| compound | symmetry | system | method | remark | result | measured |
|---|---|---|---|---|---|---|
| LaCrCl2F4 | I4/mmm | -1% biaxial strain in the (001) plane | HSE12s | - | largest single-site spin moment (m_max) 2.893 μB | - |
| YAg2ScO4 | P-3m1 | electrons | r2SCAN with spin–orbit coupling | - | Seebeck coefficient at 900 K and a carrier concentration of 1e+18 cm⁻³ -594 μV/K; Seebeck coefficient at 900 K and a carrier concentration of 1e+19 cm⁻³ -397 μV/K; Seebeck coefficient at 900 K and a carrier concentration of 1e+20 cm⁻³ -206 μV/K | - |
| Nb2PtAl3 | R-3m | - | DFT-HSE06 | without LO-TO splitting | highest Γ-point phonon frequency 537 1/cm | - |
| rhombohedral Ni3Ga2 | No. 166 | - | DFT-r2SCAN | - | absorption cross section per unit volume of a small sphere in water from 400 to 700 nm 21 μm²/μm³; absorption cross section per unit volume of a small sphere in water from 700 to 1350 nm 6.0 μm²/μm³ | - |
| tetragonal Hf4In5Al | No. 83 | - | DFT-r2SCAN | - | nearest-neighbour bond length d(Hf–Al) 2.88 angstrom; closest In–In contact distance 2.97 angstrom | - |
| orthorhombic Cr2FeP3 | No. 62 | - | DFT-r2SCAN | - | ρ 5.54 g cm⁻³; energy relative to competing phases 62 meV per atom; cohesive energy per atom 4.10 eV per atom; electronic DOS g(EF) 0.41 per eV per atom | - |
| Sc on a GaN(10-10) substrate | - | - | r2SCAN with HSE06 band edges | this method failed its lab check | n-type Schottky barrier 0.64 eV; p-type Schottky barrier 2.51 eV | - |
| tetragonal MgGaAlO4 | No. 91 | evaluated at temperature T = 600 K | DFT-r2SCAN | - | frequency at which the normalised accumulated lattice thermal conductivity for 100 nm crystallites reaches 50% 106 1/cm; frequency at which the normalised accumulated lattice thermal conductivity for 100 nm crystallites reaches 90% 300 1/cm | - |
| cubic Au3VSe4 | No. 215 | (110)-plane biaxial strain: +1.5% | PET-MAD-S 1.6 (machine-learned potential) | without LO-TO splitting | highest Γ-point phonon frequency 282 1/cm | - |
| monoclinic K3NdV2O8 | No. 11 | - | DFT-r2SCAN | elastically unstable | ρ 3.69 g cm⁻³ | - |
| monoclinic Fe2VO4 | No. 12 | - | r2SCAN+U | - | atomic volume 11 A^3/atom | - |
| cubic Co3Ga | No. 221 | (001)-plane biaxial strain: +1% | DFT-PBEsol | - | ρ 9.250 g cm⁻³; average nearest-neighbor distance ⟨dNN⟩ 2.490 angstrom; minimum first-shell coordination distance d_min of Ga 2.490 angstrom; distance from Ga to its farthest first-shell neighbor 2.524 angstrom; out-of-plane strain ε⊥ for the (001) orientation -1.706 % | - |
| monoclinic Y6GeBi2Te3 | No. 12 | - | r2SCAN+rVV10 | - | number of electrons in occupied 4d states per Y atom 2.0; number of electrons in occupied 4s states per Ge atom 1.4; normalized first moment of the occupied Ge 4s projected density of states about EF -8.49 eV; number of electrons in occupied 4p states per Ge atom 3.3; normalized first moment of the occupied Ge 4p projected density of states about EF -2.07 eV; number of electrons in occupied 6s states per Bi atom 1.6 | - |
| CeH2CP2O6 | C2/m | at 600 K | r2SCAN+U | - | lattice thermal conductivity κL 2.5 W/m·K; isotopically pure κph 2.5 W/m·K; lattice thermal conductivity at a crystallite size of 100 nm 2.1 W/m·K; lattice contribution to the thermal diffusivity 0.89 mm²/s; volumetric heat capacity at constant volume 2.77 MJ/(m³ K) | - |
| rhombohedral Pt2AgCu3Al2 | No. 160 | - | DFT-r2SCAN | - | formation energy from the elements -0.4 eV per atom | - |
| orthorhombic Cs4Ca2Cl4IBr3 | No. 38 | under uniaxial strain of +1% in the [010] direction | DFT-HSE06 | - | atomic volume 40 A^3/atom | - |
| orthorhombic K3AsS4 | No. 62 | - | r2SCAN+rVV10 | - | largest electro-optic tensor element rij 0.00 pm/V; largest product of the cubed refractive index and the Pockels coefficient 0.00 pm/V; max. EO figure of merit n³r/εr (εr parallel to the field) 0.00 pm/V | - |
| CdAl30SiSb32 | P-42m | - | r2SCAN+rVV10 | - | ρ 4.29 g cm⁻³; energy relative to competing phases 27 meV per atom; cohesive energy per atom 3.45 eV per atom; electronic DOS g(EF) 0.13 per eV per atom | - |
| tetragonal Nb3InBi | No. 107 | - | r2SCAN+rVV10 | - | magnetic moment per atom 0.0 μ_B/atom | - |
| Al0.1875Ga0.8125As/AlAs0.875P0.125 on GaAs(001) | - | - | HSE06 with spin–orbit coupling | - | conduction-band edge of AlAs0.875P0.125 above that of Al0.1875Ga0.8125As -0.089 eV; valence-band edge of Al0.1875Ga0.8125As above that of AlAs0.875P0.125 0.528 eV; calculated Eg(Al0.1875Ga0.8125As) 1.534 eV; calculated Eg(AlAs0.875P0.125) 1.974 eV | - |
| orthorhombic KMoO2(PO4) | No. 70 | - | DFT-r2SCAN | - | absolute value of the nuclear quadrupole coupling constant of molybdenum 3.69 MHz; highest nuclear quadrupole resonance frequency of molybdenum 0.985 MHz; electric field gradient (EFG) Vzz at phosphorus nuclei 2.64 ×10²¹ V/m²; (Vxx − Vyy)/Vzz at the P site 0.96 | - |
| orthorhombic CsUAgSe3 | No. 63 | - | DFT-PBEsol | - | atomic volume 29 A^3/atom | volume = 29.85 Å³/atom (153 K, diffraction) |
| MgAgAl | Amm2 | - | DFT-r2SCAN | - | absorption cross section per unit volume of a small sphere in water from 400 to 700 nm 9.7 μm²/μm³; absorption cross section per unit volume of a small sphere in water from 700 to 1350 nm 2.5 μm²/μm³ | - |
| C8H10K4O13 | C2 | - | r2SCAN+rVV10 | - | avg. Bader vol. (K) 20.0 Å³; avg. Bader vol. (H) 3.4 Å³; avg. Bader vol. (C) 5.3 Å³; avg. Bader vol. (O) 16.9 Å³ | - |
| tetragonal Cu2SeS | No. 122 | - | DFT-r2SCAN | - | nearest-neighbour bond length d(Cu–S) 2.23 angstrom; nearest-neighbour bond length d(Cu–Se) 2.37 angstrom | - |
| monoclinic Ca4Nb2O9 | No. 14 | native O interstitial | r2SCAN with HSE06 band edges | further charges may be stable | trap level Et − Ev (0/2−) 2.68 eV; trap depth Ec − Et (0/2−) 2.27 eV | - |
| tetragonal BaSr4Fe5O15 | No. 123 | - | r2SCAN+U | - | magnetic moment per atom 0.8 μ_B/atom | - |
| trigonal MgZn4O5 | No. 156 | - | DFT-r2SCAN | - | largest phonon frequency in the Brillouin zone 648 1/cm; frequency of the uppermost LO branch as q → 0 648 1/cm; average phonon wavenumber 336 1/cm; Debye temperature from the first moment of the phonon density of states 644 K; width of the largest phonon bandgap 0 1/cm; ZPE 62.4 meV per atom | - |
| trigonal WSi5C6 | No. 156 | - | DFT-HSE06 | doubtful: it includes the strain energy of another functional's geometry | formation energy from the elements -0.1 eV per atom | - |
| triclinic C11H10MoNO4Pt | No. 2 | - | r2SCAN+rVV10 | - | absolute value of the nuclear quadrupole coupling constant of molybdenum 5.52 MHz; highest nuclear quadrupole resonance frequency of molybdenum 1.47 MHz | - |
| amorphous Hf0.61Si0.23Al0.16O1.92 | - | - | r2SCAN+rVV10 | a learned potential made the glass | mass density 7.014 g cm⁻³; Young's modulus 131.351 GPa; average number of nearest neighbors per cation 5.495; bond length (mean) 1.983 angstrom; formation energy E_f -3.466 eV per atom | - |
| monoclinic Zr5Pt | No. 8 | - | DFT-r2SCAN | - | Fermi-level DOS projected onto Zr 4d orbitals (per eV per Zr atom) 1.16; Fermi-level DOS projected onto Pt 5d orbitals (per eV per Pt atom) 0.27 | - |